DFT results

La2ScTe (Cmme); PET-MAD-S 1.6 (machine-learned potential) (remark: without LO-TO splitting); highest optical phonon frequency at Γ 170 cm^-1
LiAgIn2Te4 (I-4); DFT (PBEsol) (remark: without LO-TO splitting); highest optical phonon frequency at Γ 325 cm^-1
Hf2Ti2VSe10 (C2/m); rVV10 (remark: without LO-TO splitting); highest optical phonon frequency at Γ 271 cm^-1
rock-salt BaO (Fm-3m), +0.5% biaxial strain in the (001) plane; rigid-ion Morse (force field) (remark: without LO-TO splitting); highest optical phonon frequency at Γ 276 cm^-1 [measured: unstrained BaO (Fm-3m): highest zone-centre phonon 146 cm⁻¹ (infrared TO mode)]
Mg(NH3)2Br2 (Pnma); r2SCAN+rVV10 (remark: without LO-TO splitting); highest optical phonon frequency at Γ 3521 cm^-1
PbHgZn2S4 (R3m), on the lattice of CdHgZn2S4; DFT (r2SCAN) (remark: without LO-TO splitting); highest optical phonon frequency at Γ 368 cm^-1
Sr2Ag2TeSeF2 (P4mm); DFT (r2SCAN) (remark: without LO-TO splitting); highest optical phonon frequency at Γ 275 cm^-1
Sr2AlWO6 (I4/mmm); r2SCAN+U (remark: without LO-TO splitting); highest optical phonon frequency at Γ 876 cm^-1
barium aluminum oxide (Ama2); DFT (PBEsol) (remark: without LO-TO splitting); highest optical phonon frequency at Γ 920 cm^-1
C16H22Se8 (P-1); r2SCAN+D3(BJ) (remark: without LO-TO splitting); highest optical phonon frequency at Γ 3132 cm^-1
Rb2MoO2S2 (C2/c); r2SCAN+rVV10 (remark: without LO-TO splitting); highest optical phonon frequency at Γ 887 cm^-1
Pb2CdS2Se (Cm); DFT (r2SCAN) (remark: without LO-TO splitting); highest optical phonon frequency at Γ 260 cm^-1
PdNi2AgSn2 (Cmmm); BEEF-vdW (remark: without LO-TO splitting); highest optical phonon frequency at Γ 228 cm^-1
Rb3InOS2 (C2/m); r2SCAN+rVV10 (remark: without LO-TO splitting); highest optical phonon frequency at Γ 488 cm^-1
SrGa2O4 (P21/c); DFT (r2SCAN) (remark: without LO-TO splitting); highest optical phonon frequency at Γ 771 cm^-1
Au2AgZn (P4/mmm), under 6 GPa pressure; DFT (PBEsol) (remark: without LO-TO splitting); highest optical phonon frequency at Γ 194 cm^-1
Ag2ZnSiSeTe3 (Cm); PET-MAD-S 1.6+D3(BJ) (machine-learned potential) (remark: without LO-TO splitting); highest optical phonon frequency at Γ 367 cm^-1
Cd8S6SeTe (R3m), -1% uniaxial strain along [0001]; DFT (r2SCAN) (remark: without LO-TO splitting); highest optical phonon frequency at Γ 293 cm^-1
Sr2CuO2F (R-3m); DFT (PBEsol) (remark: without LO-TO splitting); highest optical phonon frequency at Γ 650 cm^-1
Hg3Zn2Te5 (I-4m2), +2.4% uniaxial strain along [001], other dimensions held; Stillinger-Weber (force field) (remark: without LO-TO splitting); highest optical phonon frequency at Γ 254 cm^-1
zinc-blende indium monophosphide, +2% biaxial strain parallel to (110); Vashishta (force field) (remark: without LO-TO splitting); highest optical phonon frequency at Γ 305 cm^-1 [measured: unstrained InP (zinc blende (B3), F-43m): highest zone-centre phonon 306.9 cm⁻¹ (confocal micro-Raman)]
CsK2AuO2 (Pnma); DFT (r2SCAN) (remark: without LO-TO splitting); highest optical phonon frequency at Γ 585 cm^-1
Au3PSe4 (I-42m); SevenNet-0 (machine-learned potential) (remark: without LO-TO splitting); highest optical phonon frequency at Γ 267 cm^-1
CsTaCl3 (P6_3/mmc); MACE-MPA-0 (machine-learned potential) (remark: without LO-TO splitting); highest optical phonon frequency at Γ 265 cm^-1
BAlAs2 (Pmm2); DFT (PBEsol) (remark: without LO-TO splitting); highest optical phonon frequency at Γ 622 cm^-1
CuZn5 (R32); DFT (r2SCAN) (remark: without LO-TO splitting); highest optical phonon frequency at Γ 234 cm^-1
Cr4Al23 (P6_3/mmc); SevenNet-0 (machine-learned potential) (remark: without LO-TO splitting); highest optical phonon frequency at Γ 357 cm^-1
AgCr2BiBr8 (I422); DFT (r2SCAN) (remark: not the ground state; without LO-TO splitting); highest optical phonon frequency at Γ 246 cm^-1
In3AlAs4 (P3m1), (0001)-plane biaxial strain: +1.5%, cell clamped out of plane; hybrid DFT (HSE06) (remark: without LO-TO splitting); highest optical phonon frequency at Γ 348 cm^-1
CdIn2SnAs4 (I-42m); r2SCAN+rVV10 (remark: without LO-TO splitting); highest optical phonon frequency at Γ 229 cm^-1
InAl4PAs4 (Imm2); hybrid DFT (HSE06) (remark: without LO-TO splitting); highest optical phonon frequency at Γ 430 cm^-1
CdZnSi2SbP3 (P1), under 2 GPa pressure; MACE-MPA-0 (machine-learned potential) (remark: without LO-TO splitting); highest optical phonon frequency at Γ 435 cm^-1